DFT results

Formula & Space group & Case & Theory & Remark & Result & lab value \\
\hline
Bi1 C2 Na1 O6 & R3̄, no. 148 & - & r²SCAN & - & magnetic moment 0.00 μB per atom & - \\
NaLaSn & Pnma & - & r²SCAN & - & density 4.98 g/cm³; energy above competing phases 59 meV/atom; cohesive energy 3.37 eV/atom; states at Fermi level 0.04 per eV per atom & - \\
Br6 Cs2 Ga1 In1 & Fm3̄m, no. 225 & - & r2SCAN+rVV10 & - & density 4.50 g/cm³; energy above competing phases 70 meV/atom; cohesive energy 2.97 eV/atom & - \\
Mn2 Ni1 Se4 & C2/m, no. 12 & - & r2SCAN+rVV10 & - & largest atomic moment 3.79 μB; magnetisation 0.54 T; size of the spin polarisation at Fermi level 83 %; lead of parallel spins over the best other order 68.6 meV per magnetic atom & - \\
Cl4 Nb1 O4 Re1 & C2, no. 5 & - & r2SCAN+rVV10 & - & magnetic moment 0.00 μB per atom & - \\
B2 CoAl & Pm3̄m, no. 221 & +2.25% biaxial strain parallel to (111) & r²SCAN & - & density of states within about 0.2 eV of the Fermi level 0.384 states/eV per atom; mean Fermi velocity 3.064 10⁵ m/s; Drude plasma energy (mean over directions) 3.683 eV; Drude plasma energy (in the basal plane) 3.685 eV; Drude plasma energy (along c) 3.680 eV; resistivity times mean free path, ρλ (mean over directions) 20.16 10⁻¹⁶ Ω m² & - \\
As1 Bi1 Nb3 P2 Ta1 & Pmm2, no. 25 & (1,1) superlattice & PBEsol & - & density of states within about 0.4 eV of the Fermi level 0.384 states/eV per atom & - \\
Cd1 Cl4 Tl2 & I4/mmm, no. 139 & - & PBEsol & - & lowest optical phonon at the zone centre (negative if imaginary) -34.36 cm⁻¹; mean electronic relative permittivity 4.090; long-wavelength refractive index (mean over directions) 2.022 & - \\
Tc4CoAl2Ge & P4/mmm & - & r²SCAN & - & volume 13.3 Å³ per atom & - \\
Na5BaBi2 & I41/amd & - & r²SCAN & - & volume 30.7 Å³ per atom & - \\
Er1 Ga1 & Cmcm, no. 63 & - & r²SCAN & 4f moments left out & magnetic moment 0.11 μB per atom & - \\
Al3 Co1(112̄0) surface & R3̄m, no. 166 & thickness t = 7.0 Å & LDA & - & work function 4.09 eV & - \\
Ba1 F1 N3 & P6₃/mmc, no. 194 & - & r²SCAN & - & calculated band gap 4.21 eV & - \\
antifluorite Rb₂Se & Fm3̄m, no. 225 & -0.75% biaxial strain parallel to (001) & PET-OMat-S+D3(BJ) (machine-learned potential) & - & volume 42.1 Å³ per atom & unstrained Rb2Se (Fm-3m): volume 42.97 Å³/atom (diffraction) \\
KCdF3 & R-3c & temperature: 300 & PET-OMAD, anharmonic (SCPH) (on a structure that the potential relaxed and DFT didn't) & - & lowest static frequency in the superlattice at 300 K by SCPH in a learned potential 29 cm⁻¹; static frequency of the softest mode that doubles the cell at 300 K by SCPH in a learned potential 37 cm⁻¹; anharmonicity σ at 300 K by SCPH in a learned potential 0.39; vibrational free energy at 300 K by SCPH in a learned potential -26.4 meV per atom; temperature from which it is stable by SCPH in a learned potential 70 K & - \\
F1 K1(0 0 1) surface & Fm3̄m, no. 225 & thickness t = 13.6 Å & PBE+D4 & - & surface ionization energy 5.91 eV & F1 K1 (Fm-3m): surface ionisation energy 10.44 eV (photoelectric threshold) \\
Al1 Ga1 N2 & P3m1, no. 156 & +2.4% biaxial strain parallel to (0001) & optB88-vdW & - & energy relative to the unstrained cell 16.64 meV/atom; mean in-plane stress, positive in tension 9.324 GPa & - \\
Br3 Ge1 Li1 & R3c, no. 161 & - & r2SCAN+rVV10 & - & bulk modulus 13 GPa & - \\
Al1 Sb1 & - & uniaxial [110] strain of -1.5% & SevenNet-0 (machine-learned potential) & - & energy relative to the unstrained cell 1.080 meV/atom; uniaxial stress, positive in tension -0.772 GPa & - \\
As7 Li1 Rb2 & R3, no. 146 & - & HSEsol & - & volume 31.7 Å³ per atom & - \\
N1 Na1 O2 W1 & P4mm, no. 99 & - & r²SCAN & - & volume 12.5 Å³ per atom & - \\
Ac2MnPdO6 & Fm-3m & - & HSE06 & - & calculated band gap 0.00 eV & - \\
As2 Ge2 Te1 & Cmc2₁, no. 36 & - & r2SCAN+D4 & - & volume 26.2 Å³ per atom & - \\
CrB-type NiB & - & - & PBEsol & - & density of states within about 0.2 eV of the Fermi level 0.284 states/eV per atom; mean Fermi velocity 4.543 10⁵ m/s; Drude plasma energy (mean over directions) 4.956 eV; resistivity times mean free path, ρλ (mean over directions) 10.81 10⁻¹⁶ Ω m² & - \\
B1 P1 & P6₃/mmc, no. 194 & 2D sheet, thickness of 3 layers & rev-vdW-DF2 & - & cleavage energy 0.38 J/m² & - \\
Cd1 I2 O2 Pb2 & C2/m, no. 12 & - & rev-vdW-DF2 & - & magnetic moment 0.00 μB per atom & - \\
Ag1 Ga1 Hg2 Se4 & I4̄2m, no. 121 & - & HSE06 & - & calculated least direct gap 0.60 eV & - \\
Co1 H3 Tb1 & Pm3̄m, no. 221 & - & PBE & - & density 8.45 g/cm³; energy above competing phases 49 meV/atom; states at Fermi level 0.42 per eV per atom & - \\
O3 Sb1 Tl1 & R3̄, no. 148 & - & PBEsol & - & elastic constant C33 13.98 GPa; elastic constant C44 11.03 GPa; Poisson's ratio (Hill average) 0.247; longitudinal speed of sound in a polycrystal 2.906 km/s; transverse speed of sound in a polycrystal 1.685 km/s; elastic Debye temperature 213.3 K & - \\
Co1 Cu1 O6 Sm2 & R3̄, no. 148 & - & a learned potential, quasi-harmonic to first order, on a structure that the potential relaxed and DFT didn't & - & mean linear thermal expansion at 300 K by a learned potential 17.3 10⁻⁶/K; mean Grüneisen parameter at 300 K by a learned potential 2.84; thermal pressure coefficient at 300 K by a learned potential 8.84 MPa/K; thermal expansion along a at 300 K by a learned potential 6.2 10⁻⁶/K; thermal expansion along b at 300 K by a learned potential 6.2 10⁻⁶/K; thermal expansion along c at 300 K by a learned potential 39.4 10⁻⁶/K & - \\
As2 Ba1 Na4 Se1 & I4/mcm, no. 140 & - & r2SCAN+rVV10 & - & density 3.51 g/cm³; energy above competing phases 145 meV/atom; cohesive energy 2.81 eV/atom; states at Fermi level 0.08 per eV per atom & - \\
PtGe2 & Pnnm & - & PET-OMat-S (machine-learned potential) & - & volume 18.2 Å³ per atom & volume 17.39 Å³/atom (diffraction) \\